For Ga, the atomic electron affinity is 29 kJ/mol.

The atomic electron affinity of Xe is not positive, as its atom forms no stable anion.

The measured atomic electron affinity of H is 73 kJ/mol.

The atomic electron affinity of the U atom is 30 kJ/mol.